Values from experiment

Researchers measured CaTiO3 (orthorhombic perovskite, Pnma, Z = 4, powder, X-ray diffraction) and found that its volume of the conventional unit cell is 223.8 Å³, or 11.19 Å³ per atom. When MnTe (NiAs type, P63/mmc, Z = 2) is measured, the volume of the conventional unit cell is 98.34 Å³, or 24.59 Å³ per atom. Researchers measured KMgF3 (perovskite, Pm-3m, Z = 1, cubic or pseudocubic cell) and found that its volume of the conventional unit cell is 64.48 Å³, or 12.90 Å³ per atom. Researchers measured NdSb (NaCl type, Fm-3m, Z = 4) and found that its volume of the conventional unit cell is 252.7 Å³, or 31.58 Å³ per atom.